Task: estimate the r2SCAN result for YSc₄O [No. 63].
Answer: energy above hull 134 meV/atom, cohesive energy 4.79 eV/atom, states at Fermi level 0.89 per eV per atom, unenhanced Sommerfeld coefficient 12.60 mJ/(mol K²) and density 3.75 g/cm³

Q: What does r2SCAN give for Ni2Ga2Sn [P-3m1]?
A: The energy above hull is 96 meV/atom, the cohesive energy is 3.89 eV/atom, the states at Fermi level is 0.25 per eV per atom, the unenhanced Sommerfeld coefficient is 2.90 mJ/(mol K²), the density is 8.22 g/cm³ and the formation energy with spin-orbit coupling is -0.243 eV/atom.

Q: What does r²SCAN+rVV10 give for Ba₄PdPtI₂ [No. 10]?
A: The energy above hull is 0.0 meV/atom, the cohesive energy is 4.01 eV/atom, the states at Fermi level is 0.66 per eV per atom, the unenhanced Sommerfeld coefficient is 12.56 mJ/(mol K²), the density is 5.96 g/cm³ and the formation energy with spin-orbit coupling is -1.189 eV/atom.

Q: What does r2SCAN give for Ta₆PtGa [No. 200]?
A: The energy above hull is 67 meV/atom, the cohesive energy is 7.33 eV/atom, the states at Fermi level is 1.20 per eV per atom, the unenhanced Sommerfeld coefficient is 22.56 mJ/(mol K²), the density is 16.29 g/cm³ and the formation energy with spin-orbit coupling is -0.319 eV/atom.

Q: What does r2SCAN give for Ta₅Mo₄Cr [No. 123]?
A: The energy above hull is 41 meV/atom, the cohesive energy is 6.71 eV/atom, the states at Fermi level is 0.69 per eV per atom, the unenhanced Sommerfeld coefficient is 16.3 mJ/(mol K²), the density is 13.64 g/cm³ and the formation energy with spin-orbit coupling is -0.135 eV/atom.

Task: estimate the r2SCAN result for ScRh₅Al₄ [No. 123].
Answer: energy above hull 36 meV/atom, cohesive energy 5.69 eV/atom, states at Fermi level 0.28 per eV per atom, unenhanced Sommerfeld coefficient 6.5 mJ/(mol K²) and density 8.00 g/cm³

Q: What does r2SCAN give for Y₃ScP₄ [No. 13]?
A: The energy above hull is 22 meV/atom, the cohesive energy is 5.55 eV/atom, the states at Fermi level is 0.08 per eV per atom, the unenhanced Sommerfeld coefficient is 1.52 mJ/(mol K²) and the density is 4.12 g/cm³.

Task: estimate the r2SCAN result for La5Mg3 [P4/mmm].
Answer: energy above hull 9 meV/atom, cohesive energy 3.19 eV/atom, states at Fermi level 0.89 per eV per atom, unenhanced Sommerfeld coefficient 16.72 mJ/(mol K²) and density 4.77 g/cm³

Task: estimate the r2SCAN result for SrMgPdZn [R3m].
Answer: energy above hull 27 meV/atom, cohesive energy 2.72 eV/atom, states at Fermi level 0.51 per eV per atom, unenhanced Sommerfeld coefficient 4.80 mJ/(mol K²) and density 4.81 g/cm³

Task: estimate the r2SCAN result for Mg₃Rh₂Au [No. 123].
Answer: energy above hull 20 meV/atom, cohesive energy 3.80 eV/atom, states at Fermi level 0.31 per eV per atom, unenhanced Sommerfeld coefficient 4.38 mJ/(mol K²), density 8.48 g/cm³ and formation energy with spin-orbit coupling -0.559 eV/atom

Task: estimate the r2SCAN result for ZrFeGe₂ [No. 129].
Answer: energy above hull 0.0 meV/atom, cohesive energy 5.02 eV/atom, states at Fermi level 0.39 per eV per atom, unenhanced Sommerfeld coefficient 3.68 mJ/(mol K²) and density 7.29 g/cm³

Q: What does r²SCAN+rVV10 give for IrVTe₄ [No. 31]?
A: The energy above hull is 49 meV/atom, the cohesive energy is 4.15 eV/atom, the states at Fermi level is 0.30 per eV per atom, the unenhanced Sommerfeld coefficient is 4.20 mJ/(mol K²), the density is 8.18 g/cm³ and the formation energy with spin-orbit coupling is -0.386 eV/atom.

Task: estimate the r2SCAN result for Y₆Pt₂Zn [No. 71].
Answer: energy above hull 40 meV/atom, cohesive energy 4.89 eV/atom, states at Fermi level 0.94 per eV per atom, unenhanced Sommerfeld coefficient 19.98 mJ/(mol K²), density 7.01 g/cm³ and formation energy with spin-orbit coupling -0.712 eV/atom

Q: What does r2SCAN give for Mg₄Ag₃Ga₅ [No. 2]?
A: The energy above hull is 75 meV/atom, the cohesive energy is 2.55 eV/atom, the states at Fermi level is 0.28 per eV per atom, the unenhanced Sommerfeld coefficient is 7.9 mJ/(mol K²) and the density is 5.73 g/cm³.

Task: estimate the r2SCAN result for Sc₄SnGeN₂ [No. 187].
Answer: energy above hull 69 meV/atom, cohesive energy 5.52 eV/atom, states at Fermi level 0.29 per eV per atom, unenhanced Sommerfeld coefficient 5.52 mJ/(mol K²), density 5.13 g/cm³ and formation energy with spin-orbit coupling -1.419 eV/atom

Task: estimate the r²SCAN+U result for CuRhO₃ [No. 65].
Answer: energy above hull 70 meV/atom, states at Fermi level 0.50 per eV per atom, unenhanced Sommerfeld coefficient 5.85 mJ/(mol K²) and density 6.83 g/cm³

Task: estimate the r2SCAN result for SrCu₂Sb₂ [No. 139].
Answer: energy above hull 49 meV/atom, cohesive energy 3.39 eV/atom, states at Fermi level 0.35 per eV per atom, unenhanced Sommerfeld coefficient 4.10 mJ/(mol K²), density 6.61 g/cm³ and formation energy with spin-orbit coupling -0.453 eV/atom
As measured, SrCu2Sb2 (P4/nmm) has a Sommerfeld coefficient of 3.9 mJ/(mol K²) (below 3.5 K, by relaxation calorimetry, on a single crystal).

Task: estimate the r2SCAN result for Ti₂Ni₉Ga [No. 123].
Answer: energy above hull 1 meV/atom, cohesive energy 4.92 eV/atom, states at Fermi level 0.45 per eV per atom, unenhanced Sommerfeld coefficient 12.7 mJ/(mol K²) and density 8.52 g/cm³

Q: What does r2SCAN give for C14 Laves phase HfCr₂?
A: The energy above hull is 107 meV/atom, the cohesive energy is 4.34 eV/atom, the states at Fermi level is 0.57 per eV per atom, the unenhanced Sommerfeld coefficient is 4.02 mJ/(mol K²) and the formation energy with spin-orbit coupling is 0.102 eV/atom.

Q: What does r2SCAN give for Ti₆Al₂Ge [No. 189]?
A: The energy above hull is 51 meV/atom, the cohesive energy is 4.76 eV/atom, the states at Fermi level is 0.76 per eV per atom, the unenhanced Sommerfeld coefficient is 16.11 mJ/(mol K²) and the density is 4.55 g/cm³.

Q: What does r2SCAN give for YMgAl [P-62m]?
A: The energy above hull is 0.0 meV/atom, the cohesive energy is 3.51 eV/atom, the states at Fermi level is 0.16 per eV per atom, the unenhanced Sommerfeld coefficient is 1.11 mJ/(mol K²) and the density is 3.27 g/cm³.

Task: estimate the r2SCAN result for La3Y2In3 [Immm].
Answer: energy above hull 85 meV/atom, cohesive energy 3.87 eV/atom, states at Fermi level 1.15 per eV per atom, unenhanced Sommerfeld coefficient 21.68 mJ/(mol K²) and density 6.15 g/cm³

Task: estimate the r2SCAN result for LaAg₃Ga₃ [No. 11].
Answer: energy above hull 83 meV/atom, cohesive energy 3.33 eV/atom, states at Fermi level 0.37 per eV per atom, unenhanced Sommerfeld coefficient 6.02 mJ/(mol K²) and density 8.00 g/cm³

Task: estimate the r2SCAN result for Pd₂Pt₅Sb [No. 55].
Answer: energy above hull 39 meV/atom, cohesive energy 5.04 eV/atom, states at Fermi level 0.78 per eV per atom, unenhanced Sommerfeld coefficient 14.64 mJ/(mol K²), density 17.27 g/cm³ and formation energy with spin-orbit coupling -0.131 eV/atom

Task: estimate the r2SCAN result for U₂ScB₆C₃ [No. 191].
Answer: energy above hull 0.0 meV/atom, cohesive energy 6.84 eV/atom, states at Fermi level 0.42 per eV per atom, unenhanced Sommerfeld coefficient 11.9 mJ/(mol K²), density 8.16 g/cm³ and formation energy with spin-orbit coupling -0.603 eV/atom

Task: estimate the r2SCAN result for FeCo₄ [No. 87].
Answer: energy above hull 7 meV/atom, cohesive energy 4.80 eV/atom, states at Fermi level 0.73 per eV per atom, unenhanced Sommerfeld coefficient 8.55 mJ/(mol K²) and density 8.70 g/cm³

Task: estimate the r2SCAN result for La2Cu2Ga [Cmmm].
Answer: energy above hull 42 meV/atom, cohesive energy 4.05 eV/atom, states at Fermi level 0.67 per eV per atom, unenhanced Sommerfeld coefficient 7.95 mJ/(mol K²) and density 6.97 g/cm³

Task: estimate the r2SCAN result for Y₃PtSn₃ [No. 12].
Answer: energy above hull 27 meV/atom, cohesive energy 4.94 eV/atom, states at Fermi level 0.53 per eV per atom, unenhanced Sommerfeld coefficient 8.82 mJ/(mol K²), density 7.71 g/cm³ and formation energy with spin-orbit coupling -0.962 eV/atom

Task: estimate the r2SCAN result for Ca₂Au₇Sn [No. 115].
Answer: energy above hull 45 meV/atom, cohesive energy 3.62 eV/atom, states at Fermi level 0.33 per eV per atom, unenhanced Sommerfeld coefficient 7.8 mJ/(mol K²), density 12.02 g/cm³ and formation energy with spin-orbit coupling -0.487 eV/atom

Task: estimate the r²SCAN+rVV10 result for tellurium (Te) [No. 65].
Answer: energy above hull 127 meV/atom, cohesive energy 2.38 eV/atom, states at Fermi level 0.49 per eV per atom, unenhanced Sommerfeld coefficient 1.15 mJ/(mol K²), density 6.17 g/cm³ and formation energy with spin-orbit coupling 0.120 eV/atom
Experiment gives Te (P3121) a cohesive energy of 199 kJ/mol (enthalpy of atomization). Experiment gives Te (amorphous) a formation enthalpy of 2.7 kcal/mol (298 K). Experiment gives Te (trigonal, P3121) a density of 6.2 g/cm³.

Task: estimate the r²SCAN+rVV10 result for HfInBi2 [R-3m].
Answer: energy above hull 145 meV/atom, cohesive energy 3.65 eV/atom, states at Fermi level 0.35 per eV per atom, unenhanced Sommerfeld coefficient 3.28 mJ/(mol K²), density 10.46 g/cm³ and formation energy with spin-orbit coupling -0.029 eV/atom

Task: estimate the r2SCAN result for Sc3Rh7P4 [C2/m].
Answer: energy above hull 0.0 meV/atom, cohesive energy 5.70 eV/atom, states at Fermi level 0.54 per eV per atom, unenhanced Sommerfeld coefficient 17.8 mJ/(mol K²) and density 7.93 g/cm³